Simulation summary

1. Sr₂AuBi, (110) surface slab, about 8 Å thick, with As for the outermost Bi: LDA EA 3.07 eV
2. Na₂Ba₂UO₂S₄ in P1̄: r2SCAN with HSE06 band edges (remark: only lower bounds) p-type limit of EF − EV 0.38 eV, n-type Fermi-level limit below the conduction band edge 0.37 eV
3. C18H28Cl4N4O10S2Zn in P-1: r2SCAN+rVV10 Zn-site Vzz 3.11 ×10²¹ V/m², Zn quadrupolar asymmetry parameter ηQ 0.88, magnitude of e²qQ/h at the Zn site 9.16 MHz, Zn NQR frequency ν_NQR (highest line) 2.47 MHz, S-site Vzz 2.90 ×10²¹ V/m², S quadrupolar asymmetry parameter ηQ 0.87
4. Ni₅CuGe₂ in Pbam: r²SCAN magnitude of e²qQ/h at the Ge site 6.13 MHz, Ge NQR frequency ν_NQR (highest line) 1.00 MHz
5. Ag₅In in Cmmm: r²SCAN Ag-4d N(EF) per eV per Ag atom 0.044, In-5s N(EF) per eV per In atom 0.11, In-5p N(EF) per eV per In atom 0.55
6. KCu₂VSe₄ in Ama2: r²SCAN elastic stiffness C44 9.9 GPa, elastic stiffness C55 7.1 GPa, elastic stiffness C66 6.3 GPa
7. CdGa₂Cl₈ in C2/m: r2SCAN+rVV10 conduction-band effective mass 9° off the bc-plane normal 0.48 m_e, me* (9° from [001]) 0.56 m_e, me*[010] 0.68 m_e
8. Ba₂Mg₄Au₂ZnCd in P4mm, 1 + 1 superlattice: r²SCAN heat of formation -0.41 eV per atom
9. Cu₂GeTe₂S(121) slab in Imm2: r²SCAN surface energy 0.38 J m-2
10. Li₂CoGeO₄ in Pc: r2SCAN+U electron occupation of the 2p subshell per oxygen atom 5.2, occupied O 2p band centre relative to the VBM -2.99 eV
11. Sc2Pt3Ge2 in Pbam: r²SCAN R(450 nm) 46 %, R(550 nm) 51 %, R(633 nm) 53 %, R(650 nm) 53 %
12. MgLuPd₄In₂ in R3̄m, +1.5% uniaxial strain along [0001], other dimensions held: GGA-PBEsol DOS within ~0.2 eV of EF 0.376 states/eV per atom, strain-induced change in total energy 2.373 meV per atom, σ (uniaxial, tension positive) 2.893 GPa
13. SnGeSSe in Pm: HLE16 average electron effective mass 0.37 m_e
14. Cu4Al in P21/m: r²SCAN first-neighbor distance r(Cu–Cu) 2.53 angstrom, first-neighbor distance r(Cu–Al) 2.55 angstrom
15. BaFe₄Ti₂O₁₁ in C2/c: r²SCAN mean-field ordering temperature 727 K, ΘCW -807 K, total magnon bandwidth W_mag 91 meV
16. Y3ScO6 in Cmc21: r²SCAN (remark: without LO-TO splitting) maximum zone-center phonon frequency (no LO-TO splitting) 651 cm-1
17. SrCaBe₂O₄ in P2₁: r2SCAN+rVV10 magnetic moment 0.00 μB/atom
18. TaNb2Si2 in P4/mbm: r²SCAN average volume per atom 15.8 A^3/atom
19. ZnFeSnO₄ in P4₁22: r2SCAN+U shifted to the HSE06 gap theoretical optical absorption onset relative to Eg 1.56 eV, direct absorption edge (α = 10 μm⁻¹) 4.64 eV, α_direct at λ = 589 nm 0.10 per μm, ideal solar conversion efficiency of a 0.5 micron thick PV cell without phonon-assisted absorption 4.4 %
20. La3Ag5Zn6 in Immm: r²SCAN bulk modulus B0 75 GPa
21. Pd8Sn3 in C2/m: HSE DOS within ~0.4 eV of EF 0.302 states/eV per atom
22. Ba6PdPt2Au in R3: r²SCAN DOS at EF with SOC 0.63 per eV per atom
23. Gd₂RhIr in Fm3̄m: Meep, on r2SCAN contrast for dense lines and spaces on the mask 93.7 %, best focus (BF) difference between two pitches on the photomask 7.6 nm
24. Ag3TaSSe3 in R3m, -2.25% biaxial strain in the (0001) plane, other dimensions held: r²SCAN mean nearest-neighbour distance 2.446 angstrom, minimum first-shell distance around Ta 2.315 angstrom, maximum first-shell bond length around tantalum 2.478 angstrom
25. NbVWMo2 in P21/m: r²SCAN R(450 nm) 58 %, R(550 nm) 58 %, R(633 nm) 60 %, R(650 nm) 61 %
26. Ti2CuGa in P4/mmm: r²SCAN (remark: the magnetic order is undecided) largest atomic magnetic moment 0.71 μ_B, magnetic polarization J 0.35 T, magnitude of the spin polarisation of the Fermi-level density of states 13 %, magnetic energy difference ΔE = E_other − EFM (lowest-energy other order) 2 meV per magnetic atom
27. wurtzite ZnO in P6₃mc, -0.75% biaxial strain in the (10-10) plane: r²SCAN softest optical mode frequency at q = 0 (negative if unstable) 90.72 cm-1, average κL at 300 K 49.02 W m-1 K-1, lattice thermal conductivity perpendicular to the c axis at 300 K 46.88 W m-1 K-1, κL,c(300 K) 53.30 W m-1 K-1, mean phonon thermal conductivity κph at 300 K, excluding phonon-isotope scattering 54.52 W m-1 K-1; vs measured: unstrained ZnO (P63mc): thermal conductivity = 60 W/(m K) (300 K), thermal conductivity = 54 W/(m K) (single crystal, along c, 300 K); unstrained ZnO (wurtzite, P63mc): thermal conductivity = 60 W/(m K) (in the basal plane)
28. YBiCl₆ in C2: r2SCAN+rVV10 electron affinity (EA) of a single layer 3.39 eV, overall nucleus-to-nucleus thickness of the 2D sheet 3.00 angstrom, centre-to-centre layer separation in the crystal 5.90 angstrom, nearest atom-pair distance across the interlayer gap 3.65 angstrom
29. Ru₂Si/ZnS(110) metal-semiconductor junction: r2SCAN with HSE06 band edges (remark: this method failed a lab check: a barrier's change between two contacts on one III–V crystal; this method failed a lab check: a barrier's change between two nitrides or other such compounds on Si or Ge) barrier height ΦBn 1.47 eV, barrier height ΦBp 1.89 eV
30. EuMn₇O₁₂ in Im3̄: HSE theoretical energy gap for one spin direction 5.01 eV
31. CuInMo₂O₈ in C2/c: r2SCAN + spin-orbit coupling (remark: The undoped crystal's own electrons and holes change the coefficient by 10 μV/K or more up to 10¹⁹ per cm³ at 600 K and up to 10²⁰ at 900 K, and the second set's often at heavier doping and lower temperature too. Those values, of which some even have their sign reversed, hang on the gap, and on giving electrons and holes the same relaxation time. r2SCAN usually makes a gap too narrow. HSE06 gives these bands a gap of 1.18 eV) undoped electrical conductivity over relaxation time along the best-conducting direction at 300 K 0.00032 ×10¹⁸ per Ω m s, undoped electrical conductivity over relaxation time along the best-conducting direction at 600 K 0.11 ×10¹⁸ per Ω m s, undoped electrical conductivity over relaxation time along the best-conducting direction at 900 K 0.90 ×10¹⁸ per Ω m s, undoped σ/τ along the second-best conducting axis at 300 K 0.00020 ×10¹⁸ per Ω m s, undoped σ/τ along the second-best conducting axis at 600 K 0.071 ×10¹⁸ per Ω m s, undoped σ/τ along the second-best conducting axis at 900 K 0.54 ×10¹⁸ per Ω m s
32. hexagonal GaN, tin substitutional on gallium, in the growth that favours it most: r2SCAN with HSE06 band edges (remark: further charges may be stable) formation energy with the Fermi level at midgap 1.31 eV